Calculations on wurtzite mercury sulfide with r²SCAN+rVV10 yield an average volume per atom of 25.6 Å³ per atom. Measurements on HgS (F-43m) find a volume of 25.05 Å³/atom (diffraction).
Calculations on the GeSe (100) (Pnma)/LiO (10-10) (P6_3/mmc) heterojunction with r²SCAN+rVV10 with HSE06 band edges yield a valence band offset (GeSe relative to LiO) of 0.09 eV and a conduction band offset (GeSe relative to LiO) of -2.94 eV.
Calculations on beta-Na2ThF6 with DFT-r2SCAN (remark: signs depend on the cell's orientation) yield a r11 (ionic) of 0.54 pm/V and a r41 (ionic) of 0.15 pm/V.
Calculations on Ca2Al7 (space group R-3m, rhombohedral) with DFT-r2SCAN yield a bare plasma frequency ω_pl of 4.37 eV, an RMS Fermi velocity of 6.13 ×10⁵ m/s, a ρ·λ of 16.9 ×10⁻¹⁶ Ω m², a plasma frequency along the direction where it is lowest of 3.94 eV, a largest principal value of ω_p of 4.57 eV and a product of resistivity and electron mean free path along the most favourable axis of 15.8 ×10⁻¹⁶ Ω m².
With r²SCAN+rVV10, we obtain for RbAg2NbBr8 (space group P-1, triclinic) an effective mass of electrons of 0.91 m0.
With DFT-PBEsol, we obtain for the (100) surface of NaNpCO5 (space group Pmn21) (12.2 Å film) a max. atomic spin moment m_s of 1.616 μB.
Calculations on C9H13ClN2O6 (space group P2_1, monoclinic) with r²SCAN+rVV10 shifted to the HSE06 gap yield a refractive index in the long-wavelength limit of 1.71, an ion-clamped dielectric constant of 2.93, a 589 nm refractive index of 1.76, a zero-frequency electronic birefringence Δn(0) of 0.211, an optical anisotropy Δn (589 nm) of 0.266 and an Abbe value of 18.
With DFT-r2SCAN, we obtain for Ca5MnP4 (space group Cm, monoclinic) an energy above the convex hull of 52 meV atom⁻¹, a cohesive energy of 3.91 eV per atom and a theoretical density of 2.56 g/cc.
With HSE06+BSE, we obtain for ordered Hf0.5Zr0.5O2 (space group I-4m2, tetragonal) (-1.5% biaxial strain parallel to (001)) a binding energy of the lowest zero-momentum exciton of 0.613 eV, an energy of the lowest optically active exciton of 5.495 eV and a real part of the complex refractive index at 589 nm with excitonic effects of 2.109.
With DFT-PBEsol, we obtain for BaSrAsBr (space group R3m, rhombohedral) (remark: doubtful) a reciprocal of the direction-averaged inverse hole effective mass of 1.490 m0.
With MACE-MPA-0 (machine-learned potential), we obtain for Mg4Te3O (space group P-43m, cubic) an average volume per atom of 26.5 Å³ per atom.
Calculations on V5Mo4Cr (space group P4/mmm, tetragonal) with DFT-r2SCAN yield a shear modulus of 65.1 GPa, an E of 176 GPa, a Poisson coefficient of 0.35, a theoretical density of 8.18 g/cc, a modulus of hydrostatic compression of 202 GPa and a Ranganathan–Ostoja-Starzewski anisotropy index of 1.4.
With r²SCAN+rVV10, we obtain for Fm-3m Ag(110) on Im-3 IrSb3(110) a smallest cross-interface atomic separation of 2.63 angstrom.
Calculations on a (110)-oriented Ag2Sn3Se4 surface (space group C2/m, monoclinic) (Sn termination above AgSe, from the bulk band edges) with DFT-HSE06 yield a surface electron affinity of 4.15 eV.
With HSE06 + SOC, we obtain for n-type carriers in SrBi2O6 (space group P-31m, trigonal) a Seebeck coefficient (1e+18 cm⁻³ doping, 600 K) of -473 μV K⁻¹, a Seebeck coefficient (1e+19 cm⁻³ doping, 600 K) of -278 μV K⁻¹ and a Seebeck coefficient (1e+20 cm⁻³ doping, 600 K) of -111 μV K⁻¹.
Calculations on CsLaCdO3 (space group P2_1/m, monoclinic) with DFT-HSE06 yield a calculated E_g (direct) of 3.62 eV and a calculated band gap including spin-orbit coupling of 3.55 eV.